Computed values

Task: estimate the r²SCAN+U result for monoclinic Ir3NiO6 (No. 10).
Answer: E above hull 148 meV atom⁻¹, DOS at EF 0.32 per eV per atom, unrenormalized Sommerfeld coefficient γ0 7.5 mJ/(mol K²), ρ 11.02 g/cm³ and E_form (SOC) -0.910 eV atom⁻¹

Task: estimate the r2SCAN result for monoclinic Au5Sn2Sr2 (No. 12).
Answer: E above hull 111 meV atom⁻¹, cohesive energy per atom 3.53 eV atom⁻¹, DOS at EF 0.39 per eV per atom, unrenormalized Sommerfeld coefficient γ0 8.37 mJ/(mol K²), ρ 10.15 g/cm³ and E_form (SOC) -0.502 eV atom⁻¹

Q: What does PBEsol+DMFT give for hexagonal Al6MnZn2 (No. 190)?
A: The Sommerfeld coefficient γ is 13.554 mJ/(mol K²).

Task: estimate the r2SCAN result for rhombohedral AgBaBe2Cl8 (No. 148).
Answer: E above hull 53 meV atom⁻¹, cohesive energy per atom 3.56 eV atom⁻¹, DOS at EF 0.44 per eV per atom, unrenormalized Sommerfeld coefficient γ0 12.6 mJ/(mol K²) and ρ 3.35 g/cm³

Task: estimate the r2SCAN result for tetragonal FeLaSn3 (No. 107).
Answer: E above hull 124 meV atom⁻¹, cohesive energy per atom 4.00 eV atom⁻¹, DOS at EF 0.46 per eV per atom, unrenormalized Sommerfeld coefficient γ0 5.40 mJ/(mol K²), ρ 7.36 g/cm³ and E_form (SOC) -0.325 eV atom⁻¹

Q: What does r2SCAN give for Ba3Ga3TaSi2O14 (P321)?
A: The vibrational contribution to the entropy at 50 K is 41 J/(mol K), the vibrational contribution to the entropy at 100 K is 140 J/(mol K), the vibrational contribution to the entropy at 200 K is 327 J/(mol K), the vibrational contribution to the entropy at 298 K is 478 J/(mol K), the vibrational contribution to the entropy at 600 K is 812 J/(mol K) and the vibrational contribution to the entropy at 1000 K is 1088 J/(mol K).

Task: estimate the r2SCAN result for monoclinic Co2Ga4Ti3 (No. 12).
Answer: E above hull 74 meV atom⁻¹, cohesive energy per atom 4.31 eV atom⁻¹, DOS at EF 0.41 per eV per atom, unrenormalized Sommerfeld coefficient γ0 8.64 mJ/(mol K²) and ρ 6.98 g/cm³

Q: What does r²SCAN, harmonic give for L12 Ni3Ge (Pm-3m)?
A: The edge wavenumber ratio ν_high/ν_low for the first gap in the r2SCAN lattice vibration spectrum (1 in the absence of a gap) is 1, the zero-point vibrational energy (ZPVE) from the r2SCAN meta-GGA is 36.0 meV atom⁻¹ and the S_vib(298 K, r2SCAN) is 115.6 J/(mol K).

Q: What does r2SCAN give for monoclinic tungsten mononitride (WN) (No. 8)?
A: The E above hull is 31 meV atom⁻¹, the cohesive energy per atom is 6.83 eV atom⁻¹, the DOS at EF is 0.10 per eV per atom, the unrenormalized Sommerfeld coefficient γ0 is 0.50 mJ/(mol K²), the ρ is 15.09 g/cm³ and the E_form (SOC) is -0.425 eV atom⁻¹.
In experiments on WN (phase not stated), the density is 15940 kg/m³ and the formation enthalpy is -24 kJ/mol.

Q: What does PET-MAD, anharmonic (SCPH), at 300 K, on a structure that the potential relaxed and DFT didn't give for monoclinic NiSc3Si3 (No. 12) (temperature: 300)?
A: The SCPH atomic volume at 300 K using a machine learning interatomic potential is 16.89 Å³ per atom and the SCPH vibrational entropy S_vib at 300 K (MLIP) is 174.3 J/(mol K).

Task: estimate the r²SCAN+U result for monoclinic NiO6SeZn2 (No. 15).
Answer: vibrational contribution to the entropy at 50 K 9 J/(mol K), vibrational contribution to the entropy at 100 K 40 J/(mol K), vibrational contribution to the entropy at 200 K 113 J/(mol K), vibrational contribution to the entropy at 298 K 178 J/(mol K), vibrational contribution to the entropy at 600 K 325 J/(mol K) and vibrational contribution to the entropy at 1000 K 446 J/(mol K)

Q: What does r2SCAN give for monoclinic As3Be2PSi2 (No. 5)?
A: The vibrational contribution to the entropy at 50 K is 9.6 J/(mol K), the vibrational contribution to the entropy at 100 K is 40.8 J/(mol K), the vibrational contribution to the entropy at 200 K is 108.8 J/(mol K), the vibrational contribution to the entropy at 298 K is 166.4 J/(mol K), the vibrational contribution to the entropy at 600 K is 289.6 J/(mol K) and the vibrational contribution to the entropy at 1000 K is 388.0 J/(mol K).

Q: What does r2SCAN give for orthorhombic Ni3RhY4 (No. 25)?
A: The E above hull is 9 meV atom⁻¹, the cohesive energy per atom is 4.97 eV atom⁻¹, the DOS at EF is 0.70 per eV per atom, the unrenormalized Sommerfeld coefficient γ0 is 13.20 mJ/(mol K²) and the ρ is 6.45 g/cm³.

Task: estimate the r2SCAN result for tetragonal AlMoZr2 (No. 123).
Answer: E above hull 44 meV atom⁻¹, cohesive energy per atom 5.46 eV atom⁻¹, DOS at EF 0.57 per eV per atom, unrenormalized Sommerfeld coefficient γ0 5.40 mJ/(mol K²) and ρ 6.64 g/cm³

Q: What does r2SCAN give for hexagonal Ca2Ge3Pt (No. 191)?
A: The vibrational contribution to the entropy at 50 K is 26.4 J/(mol K), the vibrational contribution to the entropy at 100 K is 81.0 J/(mol K), the vibrational contribution to the entropy at 200 K is 164.4 J/(mol K), the vibrational contribution to the entropy at 298 K is 219.6 J/(mol K), the vibrational contribution to the entropy at 600 K is 321.6 J/(mol K) and the vibrational contribution to the entropy at 1000 K is 397.8 J/(mol K).

Task: estimate the PBEsol+DMFT result for orthorhombic Pd2V (No. 63).
Answer: Sommerfeld coefficient γ 14.580 mJ/(mol K²)

Q: What does PBEsol+DMFT give for MgRuGa (Cmcm)?
A: The Sommerfeld coefficient γ is 2.859 mJ/(mol K²).

Task: estimate the r2SCAN result for Au (Fm-3m).
Answer: average linear thermal expansion coefficient at 300 K 17.97 ppm/°C, mode-averaged Grüneisen parameter at T = 300 K 3.542, isobaric heat capacity Cp at T = 300 K 26.18 J/(mol K) and 298.15 K entropy 50.38 J/(mol K)
When it is measured, the linear thermal expansion coefficient is 14.3 10⁻⁶/K (fcc, 273 to 373 K), the Grüneisen parameter is 3.03 (293 K, from expansion), the heat capacity is 25.5 J/(mol K) (fcc, 293 K) and the standard entropy is 47.4 J/(mol K) (298.15 K, evaluated compilation).

Task: estimate the r2SCAN result for Y3PS2 (Immm).
Answer: E above hull 0.0 meV atom⁻¹, cohesive energy per atom 5.80 eV atom⁻¹, DOS at EF 0.35 per eV per atom, unrenormalized Sommerfeld coefficient γ0 4.98 mJ/(mol K²) and ρ 4.61 g/cm³

Task: estimate the r2SCAN result for rhombohedral Ga2Mo3Ti3 (No. 155).
Answer: E above hull 66 meV atom⁻¹, cohesive energy per atom 4.89 eV atom⁻¹, DOS at EF 0.92 per eV per atom, unrenormalized Sommerfeld coefficient γ0 17.36 mJ/(mol K²) and ρ 7.66 g/cm³

Task: estimate the r2SCAN result for YPd7P2 (I4/mmm).
Answer: E above hull 63 meV atom⁻¹, cohesive energy per atom 4.65 eV atom⁻¹, DOS at EF 0.44 per eV per atom, unrenormalized Sommerfeld coefficient γ0 10.4 mJ/(mol K²) and ρ 9.30 g/cm³

Q: What does r2SCAN give for Ba3Pt2Zn2 (Immm)?
A: The E above hull is 38 meV atom⁻¹, the cohesive energy per atom is 3.55 eV atom⁻¹, the DOS at EF is 0.60 per eV per atom, the unrenormalized Sommerfeld coefficient γ0 is 9.87 mJ/(mol K²), the ρ is 7.62 g/cm³ and the E_form (SOC) is -0.602 eV atom⁻¹.

Q: What does PBEsol+DMFT give for monoclinic Ge2NiP3 (No. 8)?
A: The Sommerfeld coefficient γ is 5.094 mJ/(mol K²).

Q: What does r2SCAN give for orthorhombic CrLaSe3 (No. 62)?
A: The constant-volume heat capacity (Cv, 50 K) is 40.5 J/(mol K), the constant-volume heat capacity (Cv, 100 K) is 85.5 J/(mol K), the constant-volume heat capacity (Cv, 200 K) is 112.0 J/(mol K), the constant-volume heat capacity (Cv, 298 K) is 119.0 J/(mol K), the constant-volume heat capacity (Cv, 600 K) is 123.0 J/(mol K) and the constant-volume heat capacity (Cv, 1000 K) is 124.0 J/(mol K).

Q: What does r2SCAN give for Sc3FeGe3 (C2/m)?
A: The E above hull is 27 meV atom⁻¹, the cohesive energy per atom is 4.79 eV atom⁻¹, the DOS at EF is 0.44 per eV per atom, the unrenormalized Sommerfeld coefficient γ0 is 7.28 mJ/(mol K²) and the ρ is 5.40 g/cm³.

Task: estimate the r²SCAN+U result for SrMnSeO6 (P312).
Answer: vibrational contribution to the entropy at 50 K 9.0 J/(mol K), vibrational contribution to the entropy at 100 K 35.1 J/(mol K), vibrational contribution to the entropy at 200 K 94.5 J/(mol K), vibrational contribution to the entropy at 298 K 150.3 J/(mol K), vibrational contribution to the entropy at 600 K 279.0 J/(mol K) and vibrational contribution to the entropy at 1000 K 387.0 J/(mol K)

Q: What does PBEsol+DMFT give for the (110) surface plane of tetragonal AlCrMn2 (No. 123) (6.0 Å film)?
A: The Sommerfeld coefficient γ is 36.832 mJ/(mol K²).

Q: What does PET-OMAD-S (machine-learned potential) give for ScInN2 (P4/nmm)?
A: The lowest zone-centre optic mode frequency (negative when imaginary) is 112.0 1/cm, the average linear thermal expansion coefficient at 300 K is 9.705 ppm/°C, the basal-plane linear expansion coefficient α⊥ at 300 K is 9.665 ppm/°C, the c-axis coefficient of thermal expansion (CTE) at 300 K is 9.786 ppm/°C, the mode-averaged Grüneisen parameter at T = 300 K is 1.891 and the isobaric heat capacity Cp at T = 300 K is 81.96 J/(mol K).

Task: estimate the r2SCAN result for Ag6Zn5Al (Cmmm).
Answer: E above hull 20 meV atom⁻¹, cohesive energy per atom 2.38 eV atom⁻¹, DOS at EF 0.23 per eV per atom, unrenormalized Sommerfeld coefficient γ0 6.5 mJ/(mol K²) and ρ 8.90 g/cm³

Q: What does PBEsol+DMFT give for the (100) surface plane of monoclinic Ca2CuF8 (No. 12) (13.3 Å film)?
A: The Sommerfeld coefficient γ is 35.80 mJ/(mol K²).

Q: What does r2SCAN give for orthorhombic Nb3Sn2V3 (No. 25)?
A: The E above hull is 66 meV atom⁻¹, the cohesive energy per atom is 5.10 eV atom⁻¹, the DOS at EF is 0.94 per eV per atom, the unrenormalized Sommerfeld coefficient γ0 is 17.76 mJ/(mol K²), the ρ is 8.10 g/cm³ and the E_form (SOC) is -0.121 eV atom⁻¹.

Q: What does r²SCAN+U give for BaLaNiO4 (I4mm)?
A: The E above hull is 25 meV atom⁻¹, the DOS at EF is 0.12 per eV per atom, the unrenormalized Sommerfeld coefficient γ0 is 2.03 mJ/(mol K²) and the ρ is 6.81 g/cm³.